{"formula": "C15 Rh2Sr", "xc": "PET-OMat-S (machine-learned potential)", "cell volume per atom [Å³ per atom]": 19.5}
{"formula": "rocksalt PbSe", "sg": "Fm-3m", "xc": "PET-OMAD-S (machine-learned potential)", "cell volume per atom [Å³ per atom]": 28.4, "experimental value": "volume = 28.71 Å³/atom (diffraction)"}